DFT results

Measurements on OsO2 (P42/mnm) find a resistivity of 15 μΩ cm (295 K) and a resistivity of 22.4 μΩ cm (single crystal, 295 K). Within DFT (PBEsol), OsO2 in P42/mnm is found to have a lowest zone-center optical phonon frequency (negative if imaginary) of 153.5 cm^-1, a phonon-limited in-plane resistivity ρab at 300 K of 29.17 μΩ-cm, a 300 K lattice-scattering resistivity along c of 33.77 μΩ-cm, an e-ph coupling constant of 0.526 and a conduction-electron mean free path at 300 K of 6.641 nm.